compound & symmetry & method & RPA equilibrium volume [Å^3/atom] & observed \\
\hline
K3SbO4 & P2/c, no. 13 & the RPA on the volume (on r2SCAN's orbitals) & 16.08 & - \\
NiHfH3 & Cmcm, no. 63 & the RPA on the volume (on r2SCAN's orbitals) & 7.65 & - \\
In2Ba & Imma, no. 74 & the RPA on the volume (on r2SCAN's orbitals) & 31.88 & - \\
CsB6 & Pm-3m, no. 221 & the RPA on the volume (on r2SCAN's orbitals) & 11.67 & - \\
Mg3SiO4F2 norbergite & - & the RPA on the volume (on r2SCAN's orbitals) & 10.54 & volume 10.38 Å³/atom (296 K, diffraction) \\